Calculations on Cu3Au-type Pt3Sn (6 GPa) with PET-OMAD-S (machine-learned potential) yield a V/N of 15.6 Å³/atom. Measurements on Pt3Sn (Pm-3m) at ambient pressure find a volume of 16.00 Å³/atom (diffraction).

Calculations on Ba2CdSe3 (space group Pnma) with r2SCAN+rVV10 yield a heat of formation of -1.85 eV atom⁻¹.